{"formula": "CuTaO3", "sg": "C2/m", "xc": "DFT-HSE06", "theoretical band-gap energy [eV]": 2.9, "lab value": "CuTaO3 (R-3c): band gap 2.23 eV (powder, diffuse reflectance)"}
{"formula": "Au8AgSn2", "sg": "C2/m", "case": "[100] axis strained uniaxially by -1%", "xc": "SG4", "theoretical band-gap energy [eV]": 0.0}
{"formula": "C11H10O2", "sg": "P2_1", "xc": "r²SCAN+rVV10", "theoretical band-gap energy [eV]": 2.6}
{"formula": "Hf6Sb2As", "sg": "P-62m", "case": "(10-10) surface plane, 12.9 Å thick film", "xc": "DFT-r2SCAN", "theoretical band-gap energy [eV]": 0.0}
{"formula": "Ga4Sb3P", "sg": "P-43m", "case": "-4.5% uniaxial strain along [111], other dimensions held", "xc": "DFT-r2SCAN", "theoretical band-gap energy [eV]": 0.0}
{"formula": "ZnMnCrS4", "sg": "Imma", "xc": "DFT-HSE06", "theoretical band-gap energy [eV]": 0.0}
{"formula": "CsPHSe3", "sg": "C2/m", "xc": "DFT-HSE06", "theoretical band-gap energy [eV]": 2.1}
{"formula": "ZnTiO3", "sg": "Cmc2_1", "case": "(110) surface plane, 11.8 Å thick film", "xc": "HISS", "theoretical band-gap energy [eV]": 5.2, "lab value": "bulk ZnTiO3 (R-3): band gap 3.06 eV"}